formula & symmetry & case & functional & remark & result & observed \\
\hline
amorphous Sb53Ge9Te38 & - & - & r2SCAN with HSE06's shift & a learned potential made the glass; this method failed a lab check: Tauc gap, between like materials & calculated E$_{Tauc}$ 0.399 eV & - \\
orthorhombic Li$_2$O & Pnma, No. 62 & pressure: 4 GPa & PBEsol & - & directional harmonic mean hole mass ⟨1/m$_h$*⟩⁻¹ 1.487 m0 & - \\
triclinic MgAl$_2$Te$_3$Se & P1, No. 1 & - & GW (G0W0@r2SCAN) & - & calculated band gap 3.53 eV & - \\
rhombohedral Cu$_3$TaTe$_3$Se & R3m, No. 160 & - & r2SCAN and r2SCAN+rVV10 & signs depend on the cell's orientation & r22 (ionic) 0.26 pm/V; r33 (ionic) -0.36 pm/V; r51 (ionic) 0.03 pm/V; r13 (ionic) 0.26 pm/V & - \\
ZnSnAsP & I212121 & - & r2SCAN+rVV10 & - & elastic shear modulus 39 GPa; Young's modulus E 99 GPa & - \\
cubic K$_3$Sb & Fm-3m, No. 225 & - & r2SCAN+SOC & - & r2SCAN band gap with spin-orbit coupling 1.30 eV & band gap 1.4 eV (cubic, p-type) \\
rhombohedral Ba$_8$Sb$_3$AsI$_4$ & R-3m, No. 166 & - & r2SCAN+rVV10 & - & modulus of the arsenic nuclear quadrupole coupling e²Qq/h 23.7 MHz; highest As NQR frequency 11.8 MHz & - \\
MgCdCo2F8 & Cmmm & - & r2SCAN+U shifted to the HSE06 gap & - & static refractive index n(0) 1.51; high-frequency dielectric constant ε$_∞$ 2.28; index of refraction n for 589 nm light 1.52; long-wavelength refractive-index anisotropy 0.026; birefringence at a wavelength of 589 nm 0.027; V$_d$ 69 & - \\
monoclinic VSiO$_3$ & C2/c, No. 15 & - & r2SCAN & - & bulk modulus 151 GPa & - \\
Zr2CuAl4 & Cmcm & - & r2SCAN & metallic, and in good metals electrons carry most of the heat & bulk-to-shear modulus ratio 1.76; longitudinal sound velocity v$_L$ 6.55 km s⁻¹; shear-wave speed c$_s$ 3.72 km s⁻¹; v$_m$ 4.14 km s⁻¹; Θ$_D$ 478 K; κ$_L$,min 1.2 W m-1 K-1 & - \\
monoclinic Ag$_2$HgSnTeS$_3$ & Cm, No. 8 & - & r2SCAN+rVV10 & - & b-axis electron effective mass 0.059 m0; electron effective mass along a direction 9° from [100] 0.090 m0; electron effective mass in a direction tilted 9 degrees from the perpendicular to the ab plane 0.098 m0 & - \\
Ni12AlSn3 & P4/mmm & - & r2SCAN & - & Sn 5p orbital occupancy per atom 2.9; centroid of the occupied Sn 5p PDOS (E$_F$ = 0) -4.55 eV & - \\
orthorhombic AgPtSbS$_3$ & P2$_1$2$_1$2$_1$, No. 19 & - & r2SCAN & - & calculated E$_g$ (direct) 1.05 eV; calculated band gap with SOC 0.99 eV & - \\
orthorhombic Cs$_2$SnAs$_2$ & Ibam, No. 72 & - & r2SCAN+rVV10 & - & cell volume per atom 39.3 Å^3/atom & volume 39.40 Å³/atom (diffraction) \\
orthorhombic CuSe$_2$(010)/rhombohedral LaCuO$_3$(01-12) & - & - & r2SCAN+rVV10 & - & interfacial work of separation 1.25 J/m2; shortest nearest-neighbour distance across the interface 1.72 Å; CPD -1.08 eV & - \\
monoclinic Co$_3$AgCu$_2$ & Cm, No. 8 & Rh on the Co site ($\mathrm{Rh_{Co}}$) (next to 4 Ag, 5 Co and 3 Cu), substitution level 1/18 & r2SCAN & - & density of states within about 0.4 eV of the Fermi energy 0.664 states/eV per atom; spin polarization ratio near the Fermi energy -58.90 %; total spin magnetic moment of the cell 32.4 μ_B; highest spin magnetic moment among all atomic sites 2.053 μ_B & - \\
orthorhombic Hg$_2$TaF$_6$ & Cmmm, No. 65 & - & r2SCAN+rVV10 & - & principal EFG component V$_{zz}$ at the Ta site 5.23 ×10²¹ V/m²; modulus of the tantalum nuclear quadrupole coupling e²Qq/h 401 MHz; highest Ta NQR frequency 85.8 MHz & - \\
tetragonal LaNiAsO & P4/nmm, No. 129 & - & r2SCAN & - & As 4s orbital occupancy per atom 1.7; centroid of the occupied As 4s PDOS (E$_F$ = 0) -11.71 eV; As 4p orbital occupancy per atom 3.8; centroid of the occupied As 4p PDOS (E$_F$ = 0) -3.82 eV; O 2p orbital occupancy per atom 4.7; centroid of the occupied O 2p PDOS (E$_F$ = 0) -4.06 eV & - \\
trigonal YZr$_2$N$_3$ & P-3m1, No. 164 & - & r2SCAN & - & Y 4d partial density of states at the Fermi level per eV per Y atom 0.29; Zr 4d partial density of states at the Fermi level per eV per Zr atom 0.48; N 2p partial density of states at the Fermi level per eV per N atom 0.085 & - \\
rhombohedral SnSiO$_3$ & R-3, No. 148 & valence-band holes & r2SCAN+SOC & - & peak thermoelectric power factor per relaxation time at 300 K 2.7 ×10¹⁰ W/(m K² s); peak thermoelectric power factor per relaxation time at 600 K 7.5 ×10¹⁰ W/(m K² s); peak thermoelectric power factor per relaxation time at 900 K 13 ×10¹⁰ W/(m K² s) & - \\
trigonal AgAlS$_2$ & P3m1, No. 156 & +1.5% (11-20) biaxial strain & PBEsol & - & E$_{strain}$ 4.272 meV atom⁻¹; average in-plane stress (tensile positive) 2.574 GPa & - \\
monoclinic Cu$_2$MgMn$_4$(PO$_4$)$_6$ & C2, No. 5 & - & r2SCAN+U & - & calculated E$_g$ (direct) 1.20 eV & - \\
CeRa$_{3}$Se$_{7}$ & Imm2 & - & r2SCAN+rVV10 & - & energy above the convex hull 8 meV atom⁻¹; cohesive energy of the solid 4.36 eV atom⁻¹; mass density 6.33 g/cc; formation energy with SOC -1.788 eV atom⁻¹ & - \\
triclinic Li$_7$MoO$_6$ & P1, No. 1 & - & HSE06 & - & calculated E$_g$ (direct) 1.87 eV & - \\
InSnI3 & Cmcm & Br substituting for I (site 2 of 2), 1 in 18 & BEEF-vdW & doubtful: it includes the strain energy of another functional's geometry & energy of substitution -0.33 eV & - \\
monoclinic MnFeSi$_2$ & P2$_1$, No. 4 & - & r2SCAN & - & mass density 6.11 g/cc; formation energy ΔE$_{cp}$ relative to the most competing phases 37 meV atom⁻¹; cohesive energy of the solid 4.60 eV atom⁻¹; density of states at the Fermi energy 0.50 per eV per atom & - \\
monoclinic C$_{18}$H$_{20}$O$_8$P$_2$Pb & C2, No. 5 & - & r2SCAN+SOC & - & valence-band spin splitting 0.00 meV; conduction-band spin splitting 2 meV & - \\
triclinic KPu(SO$_4$)$_2$ & P-1, No. 2 & - & r2SCAN & - & net magnetic moment μ 0.42 μB/atom & - \\
triclinic Y$_3$Fe$_2$Sn$_4$ & P-1, No. 2 & - & r2SCAN & - & Sn 5p orbital occupancy per atom 3.0; centroid of the occupied Sn 5p PDOS (E$_F$ = 0) -2.72 eV & - \\
YZnPO & R-3m & V on Zn's site, in the growth that favours it most & r2SCAN with HSE06 band edges & - & ΔH$_f$ (E$_F$ = E$_{VBM}$ + E$_g$/2) 1.23 eV & - \\
tetragonal VPd$_2$Au & P4/mmm, No. 123 & - & r2SCAN & - & bulk modulus 164 GPa & - \\
rhombohedral Ti$_4$Nb$_2$Mn$_6$In & R-3m, No. 166 & - & r2SCAN & - & mass density 6.65 g/cc; cohesive energy of the solid 4.17 eV atom⁻¹; density of states at the Fermi energy 0.814 per eV per atom & - \\